| compound | symmetry | system | experimental value | method | remark | net spin moment [μB/atom] |
|---|---|---|---|---|---|---|
| V4MgCa7O12 | P3m1, trigonal | - | - | DFT-HSE06 | - | 0.0 |
| Co9Mg2La | R-3m, rhombohedral | - | - | DFT-r2SCAN | - | 1.2 |
| YSn | Cmcm | - | - | DFT-r2SCAN | - | 0.0 |
| Al3Fe2 | P-3m1, trigonal | constrained to the Fe2Ga3 lattice | - | DFT-PBEsol | - | 0.7 |
| Mo5Fe3Mg2Sr10O30 | P-1, triclinic | - | - | r2SCAN+U | - | 0.0 |
| Lu2CrAlO6 | P4/mmm | - | - | AM05 | not the ground state | 0.3 |
| NpNa2K2O4 | C2/m, monoclinic | - | - | DFT-r2SCAN | - | 0.0 |
| inverse spinel nickel indium sulfide | Imma, orthorhombic | - | - | DFT-r2SCAN | - | 0.0 |
| Cr3Cu2GeS8 | R-3m, rhombohedral | - | - | DFT-r2SCAN | - | 0.0 |
| ZnBeGe2Sb4 | I-42m, tetragonal | - | - | DFT-r2SCAN | - | 0.0 |
| europium diiodide | Pnma, orthorhombic | - | - | r2SCAN+rVV10 | - | 2.3 |
| Fe3Ni2Pd | Cmmm | - | - | DFT-r2SCAN | - | 1.8 |
| cementite-type Cr3C | - | - | - | DFT-r2SCAN | - | 0.0 |
| Zr6Re6AlSi5 | P-62m | - | - | DFT-r2SCAN | - | 0.0 |
| MnAl3 | Pnma | - | - | DFT-r2SCAN | - | 0.0 |
| YbGeF7 | P2_1, monoclinic | - | - | DFT-r2SCAN | - | 0.1 |
| RuFe3Al4 | P4/mmm | - | - | DFT (LDA) | - | 0.3 |
| PtNi4Hf | F-43m, cubic | - | - | DFT-r2SCAN | - | 0.2 |
| V5Te8 | C2/m, monoclinic | - | - | r2SCAN+rVV10 | - | 0.7 |
| Ga2MnHf | P4/mmm, tetragonal | - | - | DFT-r2SCAN | - | 0.0 |
| AlInPd2Ti2 | P-6m2, hexagonal | - | - | DFT-r2SCAN | - | 0.0 |
| In2MgSr8 | Immm, orthorhombic | - | - | DFT-r2SCAN | - | 0.1 |
| BaSbO2Cl | Cmcm | - | - | DFT-r2SCAN | - | 0.0 |
| Rh2NiGe | Fm-3m | - | saturation moment per atom 0.1425 μB (4.2 K, magnetization) | DFT-r2SCAN | - | 0.0 |